Calculated properties

At the r2SCAN shifted to the HSE06 gap level, CaTiO3 in No. 167 shows a long-wavelength refractive index of 2.23, an optical permittivity ε_opt of 4.95, a RI at 589 nm of 2.31, a long-wavelength Δn of 0.025, a birefringence at a wavelength of 589 nm of 0.022 and an Abbe number V_d of 19. Experiment gives CaTiO3 (perovskite, Pnma) a refractive index of 2.34 (natural mineral), an electronic permittivity of 6.3 and a size of the birefringence of 0.017 (at 589 nm).

At the HSE06 + spin-orbit coupling level, electron transport in 1:2 ordered perovskite Ba3MgNb2O9 shows a maximum S²σ/τ at 300 K for abs(S) ≥ 100 μV/K of 22 ×10¹⁰ W/(m K² s).

At the HSE06 hybrid DFT level, SrMn2O4 in Pmmn shows a max abs(m) in Mn atomic spheres of 3.30 μ_B.

At the r2SCAN meta-GGA level, the Se 3d core level of Sc5AsSe4 in Immm (reference: 2H-NbSe2, in space group 194) shows an electron binding energy with the Fermi level taken as zero of 55.35 eV, a core-level ΔE_b of 2.25 eV, an initial-state core-level shift of 1.87 eV and a final-state relaxation component of ΔBE of 0.38 eV.

According to r2SCAN+rVV10, amorphous Si65N35 at 2.270 g/cm³ (remark: a learned potential made the glass) has a harmonic phonon specific heat at 100 K of 0.234 kJ/(kg K), a harmonic phonon specific heat at 150 K of 0.400 kJ/(kg K), a harmonic phonon specific heat at 200 K of 0.537 kJ/(kg K), a harmonic phonon specific heat at 250 K of 0.645 kJ/(kg K), a harmonic phonon specific heat at 300 K of 0.728 kJ/(kg K) and a harmonic phonon specific heat at 400 K of 0.842 kJ/(kg K).

According to strained cells' levels (r2SCAN, without spin-orbit coupling), LiGaO2 in No. 33 has a deformation potential constant for holes of 2.0 eV.

According to r2SCAN+U, FeScF6 in No. 225 has a mean atomic volume of 15 Å³/atom.

According to r2SCAN+rVV10, an AgGaTe2 (110)/InGaSb2 (112) [zincblende (110)] stack, coincidence cell 2 has a W_sep of 0.95 J m-2, a minimum film–substrate interatomic distance of 2.65 Å and an interface dipole barrier of 0.20 eV.

According to HSE06 hybrid DFT, C16H22N2O4S in No. 1 has a theoretical min. direct gap of 2.52 eV and a theoretical band gap with SOC of 2.52 eV.

According to r2SCAN meta-GGA, BaPd2Au10 in No. 69 has a main component V_zz of the EFG tensor at Ba of -1.73 ×10²¹ V/m², an EFG asymmetry parameter η at the Ba site of 0.01, a magnitude of C_Q(Ba) of 9.85 MHz, a highest Ba NQR frequency of 4.93 MHz, a main component V_zz of the EFG tensor at Pd of -5.70 ×10²¹ V/m² and an EFG asymmetry parameter η at the Pd site of 0.73.

At the r2SCAN meta-GGA level, Ti3VSe6 in No. 148 shows a per-atom electron population of the occupied Ti(3d) states of 2.7, an occupied Ti 3d band centre relative to E_F of -2.81 eV, a per-atom electron population of the occupied V(3d) states of 3.8, an occupied V 3d band centre relative to E_F of -1.73 eV, a per-atom electron population of the occupied Se(4p) states of 4.6 and an occupied Se 4p band centre relative to E_F of -3.67 eV.

According to r2SCAN meta-GGA, YAu6In in No. 12 has a lightness (L*) of 86, an a* coordinate in CIELAB color space of 0.00, a CIE b* of 8 and a chroma C* of 8.

According to r2SCAN meta-GGA, CsKCu2I4 in I222 has an electronic band gap at the r2SCAN level without SOC of 2.73 eV.

At the DSH level, C4Br4S3 in P-1 (+1.5% biaxial strain in the (010) plane, other dimensions held) shows a theoretical E_gap of 4.2 eV.

According to r2SCAN with HSE06 band edges, substitutional gallium (GaGe) in 4H-Ge (site 4f at 1/3 2/3 0.16, in the growth that favours it most) has a defect formation energy ΔH_D,q (q = 0, E_F = E_V) of 0.07 eV and a defect formation energy ΔH_D,q (q = -1, E_F = E_V) of 0.09 eV.

According to r2SCAN meta-GGA, Na2Bi5AuO11 in P4/mbm has an E_hull of 67 meV/atom, a cohesive energy of 3.68 eV atom⁻¹, a ρ of 8.32 g/cm^3 and a SOC-corrected formation energy of -1.025 eV atom⁻¹.

At the HSE06 hybrid DFT level, Sc3GaO6 in Ia-3 shows a theoretical min. direct gap of 4.43 eV, a ρ of 4.39 g/cm^3 and an energy relative to the most stable decomposition products of 44 meV/atom.

According to PBEsol+DMFT, Ba2FePbO6 in No. 225 (remark: not the ground state) has a highest long-lived on-site d-electron moment in the paramagnetic (PM) phase of 3.494 μ_B and a largest instantaneous d-electron local moment of 3.687 μ_B.

According to r2SCAN meta-GGA, zinc-blende ZnTe has a mean atomic volume of 29 Å³/atom. When it is measured, the volume is 28.08 Å³/atom (diffraction).

At the SOGGA level, RaCaSe2 in R-3m shows a lowest q = 0 optical phonon frequency ν_opt (minus sign if imaginary) of 81.65 cm-1.

According to HSE12s, Au2GaSn2 in Cmc21 (-1.2% uniaxial strain along [010]) has an electronic DOS in a window of about ±0.2 eV centered on the Fermi energy of 0.223 states/eV per atom, a ΔE vs. the undeformed cell of 0.671 meV/atom and an axial stress under uniaxial loading (tensile positive) of -0.719 GPa.

At the r2SCAN+rVV10 level, TlTbS2 in No. 166 (at 300 K) shows a lattice thermal conductivity κ_L of 2.1 W/(m K), a lattice thermal conductivity without isotope scattering of 2.1 W/(m K), a lattice thermal conductivity at a grain size of 100 nm of 1.6 W/(m K), a lattice thermal diffusivity of 1.4 mm²/s, a constant-volume volumetric heat capacity ρc_v of 1.52 MJ/(m³ K) and a heat-capacity-weighted relative anharmonic linewidth (% of phonon frequency) of 3.8.

According to r2SCAN meta-GGA, IrB in No. 129 has an Ir 5d projected DOS at the Fermi level (states/eV per Ir atom) of 0.40 and a B 2p projected DOS at the Fermi level (states/eV per B atom) of 0.10.

According to TM, InTe in No. 225 has a mean atomic volume of 29 Å³/atom. In the lab, it shows a volume of 29.22 Å³/atom (diffraction).